First-principles data

Y2AuZn [Pm] / DFT-r2SCAN / energy above hull: 20 meV/atom / cohesive energy: 3.94 eV/atom / states at Fermi level: 0.68 per eV per atom / unenhanced Sommerfeld coefficient: 6.44 mJ/(mol K²) / density: 7.77 g/cm³ / formation energy with spin-orbit coupling: -0.678 eV/atom
fcc Zr / DFT-r2SCAN / energy above hull: 70 meV/atom / cohesive energy: 5.62 eV/atom / states at Fermi level: 1.43 per eV per atom / unenhanced Sommerfeld coefficient: 3.37 mJ/(mol K²) / density: 6.49 g/cm³ [experiment: Zr (P63/mmc): cohesive energy = 6.25 eV per atom (0 K), Sommerfeld coefficient = 2.78 mJ/(mol K²) (normal state, critically selected value, low-temperature calorimetry), density = 6500 kg/m³ (343 K)]
Sr5Cu3 [I4/mcm] / DFT-r2SCAN / energy above hull: 80 meV/atom / cohesive energy: 2.56 eV/atom / states at Fermi level: 0.54 per eV per atom / unenhanced Sommerfeld coefficient: 10.16 mJ/(mol K²) / density: 3.95 g/cm³
V₅TiC₆ [C2/m, No. 12] / DFT-r2SCAN / energy above hull: 60 meV/atom / cohesive energy: 6.75 eV/atom / states at Fermi level: 0.51 per eV per atom / unenhanced Sommerfeld coefficient: 14.5 mJ/(mol K²) / density: 5.71 g/cm³
Cu2MnTe3 [P21/m] / r2SCAN+rVV10 / energy above hull: 15 meV/atom / cohesive energy: 3.44 eV/atom / states at Fermi level: 0.37 per eV per atom / unenhanced Sommerfeld coefficient: 5.28 mJ/(mol K²) / density: 6.67 g/cm³ / formation energy with spin-orbit coupling: -0.232 eV/atom
YbFe2Ge2 [I4/mmm] / DFT-r2SCAN / energy above hull: 2 meV/atom / cohesive energy: 4.20 eV/atom / states at Fermi level: 0.94 per eV per atom / unenhanced Sommerfeld coefficient: 11.15 mJ/(mol K²) / density: 8.62 g/cm³ / formation energy with spin-orbit coupling: -0.392 eV/atom [experiment: Sommerfeld coefficient = 200 mJ/(mol K²) (from the heat capacity)]
AlRhRuSi [F4̄3m, No. 216] / DFT-r2SCAN / energy above hull: 70 meV/atom / cohesive energy: 5.84 eV/atom / states at Fermi level: 0.30 per eV per atom / unenhanced Sommerfeld coefficient: 2.80 mJ/(mol K²) / density: 8.46 g/cm³
Rh2IrSn4 [C2/m] / DFT-r2SCAN / energy above hull: 48 meV/atom / cohesive energy: 4.79 eV/atom / states at Fermi level: 0.40 per eV per atom / unenhanced Sommerfeld coefficient: 6.58 mJ/(mol K²) / density: 9.84 g/cm³ / formation energy with spin-orbit coupling: -0.350 eV/atom
AgCu₇ [C2/m, No. 12] / DFT-r2SCAN / energy above hull: 66 meV/atom / cohesive energy: 3.70 eV/atom / states at Fermi level: 0.30 per eV per atom / unenhanced Sommerfeld coefficient: 5.60 mJ/(mol K²) / density: 9.38 g/cm³
VMnCo2 [P4/mmm] / DFT-r2SCAN / energy above hull: 150 meV/atom / cohesive energy: 4.40 eV/atom / states at Fermi level: 0.51 per eV per atom / unenhanced Sommerfeld coefficient: 4.80 mJ/(mol K²) / density: 7.83 g/cm³
AlAu₄Sc₂La [R3̄m, No. 166] / DFT-r2SCAN / energy above hull: 83 meV/atom / cohesive energy: 4.44 eV/atom / states at Fermi level: 0.49 per eV per atom / unenhanced Sommerfeld coefficient: 9.12 mJ/(mol K²) / density: 10.23 g/cm³ / formation energy with spin-orbit coupling: -0.810 eV/atom
LaY2AlC [P4/mmm] / DFT-r2SCAN / energy above hull: 56 meV/atom / cohesive energy: 5.08 eV/atom / states at Fermi level: 0.29 per eV per atom / unenhanced Sommerfeld coefficient: 3.45 mJ/(mol K²) / density: 4.70 g/cm³